SnS (P21/m); vdW-DF-cx; average volume per atom 23.4 Å³/atom [experiment: SnS (Pnma): volume 24.31 Å³/atom (diffraction)]
PCl4 (P21); r²SCAN+D4; density 2.09 g/cc
LaRhSe (P2_13, cubic); r²SCAN+rVV10; density 7.71 g/cc; crystal binding energy relative to isolated atoms 5.53 eV/atom
ThMgAg2Pb2 (Pmn2_1, orthorhombic); r2SCAN; average volume per atom 25.3 Å³/atom
Re3Se4Cl (P-1), sheet, 1 layer; optB88-vdW (remark: doubtful: it includes the strain energy of another functional's geometry); cleavage energy E_cl 0.43 J m⁻²
orthorhombic GeS (Pnma, orthorhombic), 2D slab, 3 layers; rev-vdW-DF2; cleavage energy E_cl 0.49 J m⁻²
ordered RbI1.5Br1.5 (Pmn2_1, orthorhombic); r²SCAN+rVV10; density 4.35 g/cc; energy relative to the most stable decomposition products 3 meV per atom; crystal binding energy relative to isolated atoms 2.35 eV/atom
antiperovskite Sr3SnO; HSE06; theoretical E_gap 0.18 eV